Simulation summary

We ran r2SCAN-L on Y6ScInN8 (space group No. 10) and found that its absorption edge at α = 10 μm⁻¹ is 1.621 eV, its optical reflectance for 589 nm light is 28.92 %, its index of refraction n for 589 nm light is 3.090, its optical constant k at λ = 589 nm is 0.813, its index of refraction n for 193 nm light is 2.394 and its optical constant k at λ = 193 nm is 1.440.
When BaMnO3 (space group P63cm) is calculated with r2SCAN+U, the formation energy from the elements is -2.54 eV/atom.
We ran r2SCAN on Ga4GeS4 (space group No. 205) and found that its E_hull is 8 meV/atom, its cohesive energy per atom is 3.69 eV/atom and its volumetric mass density is 4.17 g/cm3.
When NiPdCuZn (space group No. 216) is calculated with r2SCAN, the single-crystal elastic constant C11 is 204 GPa, the single-crystal elastic constant C12 is 160 GPa and the single-crystal elastic constant C44 is 98.7 GPa.
When La2Al3Sn (space group No. 25) is calculated with r2SCAN, the density of states at the Fermi level with spin-orbit coupling is 0.41 per eV per atom.
We ran r2SCAN+rVV10 on Cu(001) on Al2SiO5(101) (andalusite structure) (remark: this method failed a lab check: a work of adhesion's change between two substrates) and found that its separation work is 0.84 J m⁻², its work of adhesion Wad (at most 2γ_metal) is 0.84 J m⁻² and its angle of contact is 126 °.
When Se_{i} in Sr5SeS4 (space group No. 12) is calculated with HSE06 (remark: further charges may be stable), the E(2+/0) - E_VBM is 0.49 eV and the E_CBM - E(2+/0) is 2.81 eV.
When Cr_{Hf} in amorphous O0.6667Hf0.3333 (site average) is calculated with HSE06 (remark: this method failed its lab check; a learned potential made the glass), the U_eff (q = 0) is 0.60 eV and the U_eff (q = -1) is 1.85 eV.
When Sr2NbN3 (space group C2/c) (+2% biaxial strain in the (001) plane) is calculated with r2SCAN, the volume per atom is 18.2 A^3/atom.
When K2TiTe2S (space group No. 15) is calculated with r2SCAN+rVV10, the K 3p PDOS per atom integrated over occupied states is 6.0, the occupied K 3p band center relative to the valence band maximum is -14.06 eV, the Ti 3d PDOS per atom integrated over occupied states is 2.7, the occupied Ti 3d band center relative to the valence band maximum is -2.35 eV, the Te 5s PDOS per atom integrated over occupied states is 1.8 and the occupied Te 5s band center relative to the valence band maximum is -10.49 eV.
We ran r2SCAN on Ni2Cu4Al (space group R3m) (-0.8% biaxial strain in the (0001) plane) and found that its magnetic moment per atom is 0.08 μ_B/atom.
We ran WC on BaAu2GaGe (space group No. 67) and found that its near-Fermi-level density of states (DOS, window half-width ≈ 0.4 eV) is 0.490 states/eV per atom.
We ran r2SCAN on MgRhAl4 (space group No. 51) and found that its volume-specific absorption cross-section σ_abs/V of a small sphere in H₂O (400–700 nm) is 9.7 μm²/μm³ and its volume-specific absorption cross-section σ_abs/V of a small sphere in H₂O (700–1350 nm) is 4.3 μm²/μm³.
We ran r2SCAN on CuMgP4O12 (space group C2/c) and found that its pressure coefficient dω/dp of the highest optical phonon is 4.5 cm-1/GPa, its Grüneisen parameter of the highest-frequency mode is 0.23, its minimum mode Grüneisen parameter γ_min (ω ≥ 50 cm-1) is -0.1 and its bulk modulus is 67 GPa.
When conduction electrons in ZrMoO5 (space group No. 15) is calculated with HSE06 + SOC, the (PF/τ)_max (300 K, abs(S) ≥ 100 μV/K) is 6.1 ×10¹⁰ W/(m K² s).
We ran r2SCAN+rVV10 with HSE06 band edges on I4/m Ti5Se4(100) on Pna21 MgSiN2(010) (remark: this method failed a lab check: a barrier's change between two metals on one substrate) and found that its Ec − EF at the interface is 2.70 eV and its EF − Ev at the interface is 2.88 eV.
When TiNb2Mo (space group No. 225) is calculated with r2SCAN, the elastic shear modulus is 39.8 GPa, the Young's modulus is 111 GPa, the Poisson ratio (ν) is 0.39, the volumetric mass density is 8.03 g/cm3, the bulk modulus is 173 GPa and the universal anisotropy index A^U is 0.92.
Experimentally, AlN (P63mc) has a bulk modulus of 207.9 GPa (wurtzite). We ran HSE06 on wurtzite AlN (space group No. 186) and found that its B0 is 214 GPa.
We ran r2SCAN on Y3Mg3Cu2Ag (space group No. 189) and found that its single-crystal elastic constant C11 is 85.4 GPa, its single-crystal elastic constant C12 is 45.4 GPa, its single-crystal elastic constant C13 is 56.7 GPa, its single-crystal elastic constant C33 is 74.2 GPa and its single-crystal elastic constant C44 is 35.2 GPa.
We ran r2SCAN on Pd6GaAl (space group No. 123) and found that its Al 3p PDOS per atom integrated over occupied states is 1.9 and its occupied Al 3p band centre relative to EF is -3.90 eV.
When Hf2NiPt (space group No. 38) is calculated with r2SCAN, the ε2^inter(3 eV) is 12 and the ε2^inter(5 eV) is 10.
When KNdTe2 (space group No. 166) is calculated with r2SCAN+rVV10 (remark: 4f moments left out), the magnetic moment per atom is 0.00 μ_B/atom.
We ran HSE06 on hole transport in CsNdTe2 (space group No. 166) and found that its peak relaxation-time-normalized power factor at 300 K is 9.0 ×10¹⁰ W/(m K² s), its peak relaxation-time-normalized power factor at 600 K is 20 ×10¹⁰ W/(m K² s) and its peak relaxation-time-normalized power factor at 900 K is 31 ×10¹⁰ W/(m K² s).
We ran r2SCAN on Pb3STe2 (space group No. 164) and found that its formation energy from the elements is -0.55 eV/atom.